crystal, space group, case, theory, remark, result, measured
Ni₄Pt₄Cu₅, I4/m, -, DFT-r2SCAN, -, total magnetic moment per atom 0.31 μB per atom, -
Sc3RhN, Cmcm, -, DFT-r2SCAN, -, ε2^inter(0.5 eV) 57; ε2^inter(0.75 eV) 44; ε2^inter(1 eV) 29; ε2^inter(1.25 eV) 26; ε2^inter(1.5 eV) 21; ε2^inter(2 eV) 10, -
LaRhIn, P6̄2m, -, DFT-r2SCAN, -, mean coefficient of linear thermal expansion at 1000 K 14.6 ppm/K, -
hexagonal perovskite Ba₅Nb₄O₁₅(0001) covered by cubic Ti₂C(111), -, -, r²SCAN+rVV10, this method failed a lab check: work of separation, ideal work of separation 2.15 J/m2, -
Ca₂NbN₃, C2/c, -, r²SCAN+D3(BJ)-ATM, without LO-TO splitting, highest-frequency Γ mode without LO–TO splitting 764 cm^-1, -
Ta₁₁Nb, Cmmm, -, DFT-r2SCAN, -, maximum ρλ over the transport axes 5.75 ×10⁻¹⁶ Ω m², -
La₅AuTe₄, I4/m, -, r²SCAN+rVV10, -, ε2^inter(3 eV) 4.7; ε2^inter(5 eV) 8.2, -
Ca₂PdZn₃, R3̄m, -, MACE-MPA-0 (machine-learned potential), -, G_VRH 24.88 GPa; isotropic Young's modulus in the Voigt–Reuss–Hill (VRH) scheme 64.86 GPa; c11 83.25 GPa; c12 37.12 GPa; c13 39.91 GPa; c33 95.39 GPa, -
Ti2PtGa, P4/mmm, -, DFT-r2SCAN, -, distance between the nearest platinum and gallium atoms 2.80 angstrom; Ti–Ti nearest-neighbor distance 2.80 angstrom, -
LiBa₂ReN₄, P2₁/m, Mo_Re defect, r²SCAN with HSE06 band edges, -, "0–0 transition energy for electron capture starting from charge state 0 1.87 eV; Franck-Condon shift dFC for capture of an electron by a center of charge 0 0.54 eV; average phonon energy for electron capture in charge state 0 50 meV; lower limit of the Huang-Rhys parameter for electron capture at q = 0 10.9; free-to-bound emission peak (radiative electron capture, initial q = 0) 1.33 eV", -
La3TiBi5, P63/mcm, -, r²SCAN+rVV10, -, lightness (L*) 75; color coordinate a* 2; b* value -3, -
beta-V₂O₅, -, "Liᵢ defect, in equilibrium with the phases into which the crystal would decompose", r²SCAN+rVV10 with HSE06 band edges, further charges may be stable, formation energy at the VBM for charge state +1 -2.06 eV, -
K₆OTe₂, P3̄m1, -, PET-OMat-S (machine-learned potential), -, "lowest zone-centre optic mode frequency (negative when imaginary) 34.40 cm^-1; κl,avg (300 K) 0.667 W/m·K; phonon thermal conductivity perpendicular to the c-axis at 300 K 0.654 W/m·K; κph ∥ c at 300 K 0.693 W/m·K; average κL at 300 K (isotopically pure) 0.668 W/m·K", -
UAmO4, R-3m, -, r²SCAN+U, "One compound that might be among its lowest competing phases, U9AmO20 (structure by analogy, space group P-1, with 30 atoms in its primitive cell), went uncalculated, so the energy above the hull may be too low", energy above the convex hull 0.0 meV per atom, -
Sr₉Cu₂Zn₄O₁₄, C2/m, "(201̄) face, a half layer of Sr termination above SrZn, from the bulk band edges", DFT-r2SCAN, -, surface electron affinity 0.76 eV, -
Y₂Cu₂Bi, P4/mbm, -, DFT-r2SCAN, -, real permittivity ε′ at 633 nm 4.3; dielectric loss factor ε″ at 633 nm wavelength 21, -
Nb₃TeI₇, P6₃mc, -, r²SCAN+rVV10 shifted to the HSE06 gap, -, calculated excess of the optical onset over the energy gap 0.08 eV; direct absorption onset at α = 10 μm⁻¹ 1.90 eV; direct optical absorption coefficient α at λ = 589 nm 13 per μm; ideal solar cell efficiency for a 0.5 μm thick absorber with direct absorption only 31.1 %, -
Sr₂CdMoO₆, I4/m, -, DFT-HSE06, -, E_f -2.27 eV/atom, -
KHCO₃, P2₁/c, -, r²SCAN+rVV10, -, O 2p electron count per atom (filled states) 4.8; mean energy of the filled oxygen 2p states measured from the valence band edge -3.11 eV, -
C₂₀H₁₄N₂O₈, P1̄, -, r²SCAN+D3(BJ), -, volume per atom 9.4 Å^3/atom, "volume = 9.84 Å³/atom (296 K, diffraction)"
Sr2MgH6, P-3m1, -, DFT-r2SCAN, -, E_f -0.54 eV/atom, -
CaIrIn₅, P4/mmm, -, DFT-r2SCAN, -, spectral width of the hyperbolic regime 0.00 eV; interband ε2 averaged over 800–2500 nm 35, -
Ca₂Au₃Si, Pmm2, -, DFT-r2SCAN, -, Ca-3d N(EF) per eV per Ca atom 0.27; Au-5d N(EF) per eV per Au atom 0.058; Si-3p N(EF) per eV per Si atom 0.50, -
GdFe₃(BO₃)₄, R32, -, BLYP, -, volume per atom 10.6 Å^3/atom, "volume = 9.87 Å³/atom (297 K, diffraction)"
Mg3Mo, Cmcm, -, DFT-r2SCAN, -, total magnetic moment per atom 0.00 μB per atom, -
Sr₂Pd₃ZnSn₄, P4̄m2, -, DFT-r2SCAN, -, maximum ρλ over the transport axes 27.2 ×10⁻¹⁶ Ω m², -
NbPt2, Fd-3m, -, optB86b-vdW, -, E_f -0.27 eV/atom, -
Mg2HgZnTe4, P3m1, -, PBEsol+D3(BJ), -, volume per atom 31.1 Å^3/atom, -
Ag₂HgSiSe₂S₂, Fmm2, V_S defect, DD-RSH-CAM, further charges may be stable, charge-state transition level (2+/0) referenced to the VBM 0.73 eV; charge-state transition level (2+/0) under the CBM 0.63 eV, -
β-B₂O₃, Cmc2₁, -, DFT-r2SCAN, -, volume per atom 7.5 Å^3/atom, B2O3 (P3121): volume = 9.05 Å³/atom (diffraction)
La₃BiTe₂, Immm, -, r²SCAN+rVV10, -, reflectance at 450 nm 30 %; reflectance at 550 nm 26 %; reflectance at 633 nm 26 %; reflectance at 650 nm 26 %, -
TaPt₂, Pnma, -, SevenNet-0 (machine-learned potential), -, E_f -0.74 eV/atom, -